* Ca4YZn5 [P4/mmm, tetragonal]: r2SCAN meta-GGA (remark: metallic, and in good metals electrons carry most of the heat) bulk over shear modulus 1.56, longitudinal sound speed 4.36 km/s, transverse sound speed 2.56 km/s, mean sound speed 2.84 km/s, Debye temperature 293 K, minimum lattice thermal conductivity 0.63 W/(m K)
* In2Al2NAs3 [P3m1, trigonal]: PET-MAD-S 1.6 (machine-learned potential) (remark: without LO-TO splitting) highest zone-center phonon 524 cm⁻¹
* RuIr2O7 [P-1, triclinic]: r2SCAN+rVV10 volume 10.5 Å³ per atom
* K2LiOCl [P4/mmm, tetragonal]: HSE06 hybrid DFT calculated band gap 3.67 eV
* Au2In2Sn [P3m1, trigonal]: DFT (PBEsol) formation energy -0.06 eV per atom
* La3CuSnSe7 [P63, hexagonal], p-type conduction: r2SCAN + SOC highest power factor over relaxation time (300 K) 6.4 ×10¹⁰ W/(m K² s), highest power factor over relaxation time (600 K) 12 ×10¹⁰ W/(m K² s), highest power factor over relaxation time (900 K) 13 ×10¹⁰ W/(m K² s)
* Ba3HfTi2O9 [Amm2, orthorhombic], (010) in-plane biaxial strain of -1.5%: r2SCAN meta-GGA hole mass (harmonic mean over directions) 1.298 m_e, mean in-plane stress, positive in tension -5.357 GPa
* ordered Ga0.5Al0.5Sb [R3m, rhombohedral], Sb_Ga, in the growth limit that most favours this defect: r2SCAN+rVV10 with HSE06 band edges (remark: further charges may be stable) formation energy with Fermi level in mid gap 1.54 eV
* Cu2WTe4 [I-42m, tetragonal]: r2SCAN+rVV10 elastic constant (C11) 69.5 GPa, elastic constant (C12) 15.3 GPa, elastic constant (C13) 12.0 GPa, elastic constant (C33) 33.3 GPa, elastic constant (C44) 13.0 GPa, elastic constant (C66) 25.8 GPa
* zircon-type cerium(IV) silicate, Nb_Ce: r2SCAN with HSE06 band edges (remark: further charges may be stable) unpaired electrons (charge +1) 0.00, unpaired electrons (charge 0) 1
* (N2H6)(HPO3F)2 [C2/c]: HSE06 hybrid DFT calculated least direct gap 7.81 eV, calculated band gap with spin-orbit coupling 7.72 eV
* Zr6IrAl2 [P-62m, hexagonal]: r2SCAN meta-GGA resistivity times mean free path along worst axis 19.8 ×10⁻¹⁶ Ω m²
* BaMnO2Br [Cmcm, orthorhombic]: r2SCAN+U shifted to the HSE06 gap onset of direct absorption at 1 per μm 5.08 eV, calculated onset above band gap 0.34 eV, onset of direct absorption at 10 per μm 5.50 eV, direct absorption at 589 nm 0.00 per μm, efficiency of an ideal solar cell 0.5 μm thick by direct absorption 0.0 %
* BaCo2SbF8 [P-1, triclinic]: r2SCAN+U states at the Fermi level 0.69 per eV per atom
* Dy2ZnS4 [Pnma, orthorhombic], Li_Zn, in the growth limit that most favours this defect: r2SCAN with HSE06 band edges (remark: further charges may be stable) formation energy with Fermi level in mid gap -0.03 eV
* CaF2-type cobalt disilicide: DFT (PBEsol) volume 12.5 Å³ per atom; vs experiment: volume 12.87 Å³/atom (diffraction)
* CsMo3Se3 [P63/m, hexagonal]: r2SCAN+rVV10 magnetic moment 0.00 μB per atom
* amorphous Si89Ti11 oxide: r2SCAN+rVV10 (remark: a learned potential made the glass) Cahill-Pohl minimum thermal conductivity at 300 K 1.0 W/(m K), Cahill-Pohl minimum thermal conductivity at high temperature 1.1 W/(m K), longitudinal speed of sound 5.54 km/s, transverse speed of sound 3.30 km/s
* mullite-type BiMn2O5: r2SCAN+rVV10 bulk modulus 157 GPa; vs experiment: bulk modulus 138 GPa (synchrotron powder XRD in diamond anvil cell)
* VMn5Al4 [P4/mmm]: r2SCAN meta-GGA interband ε2 (0.5 eV) 49, interband ε2 (0.75 eV) 26, interband ε2 (1 eV) 19, interband ε2 (1.25 eV) 20, interband ε2 (1.5 eV) 20, interband ε2 (2 eV) 17
* Ta5Ru6Pd [Immm, orthorhombic]: r2SCAN meta-GGA states at the Fermi level per eV per atom of its element (Ta 5d) 0.47, states at the Fermi level per eV per atom of its element (Ru 4d) 0.41, states at the Fermi level per eV per atom of its element (Pd 4d) 0.20
* quadruple perovskite CaCu3Fe4O12 [Im-3, cubic]: r2SCAN+U mean Bader charge (Ca) 1.62 e, mean Bader charge (Cu) 1.29 e, mean Bader charge (Fe) 1.95 e, mean Bader charge (O) -1.11 e
* C30H18N4 [P-1, triclinic]: r2SCAN+rVV10 nearest neighbours (C–H) 1.08 Å, nearest neighbours (C–N) 1.16 Å, nearest neighbours (C–C) 1.36 Å
* Mg2Rh4Zn3 [C2/m, monoclinic]: r2SCAN meta-GGA plasma frequency 4.09 eV, rms Fermi velocity 4.48 ×10⁵ m/s, resistivity times mean free path 15.1 ×10⁻¹⁶ Ω m², lowest plasma frequency 3.54 eV, highest plasma frequency 4.62 eV, resistivity times mean free path along best axis 12.9 ×10⁻¹⁶ Ω m²